The ionization potential is 728 kJ/mol for tantalum (Ta), 759 kJ/mol for tungsten (W), 756 kJ/mol for rhenium (Re) and 814 kJ/mol for osmium (Os).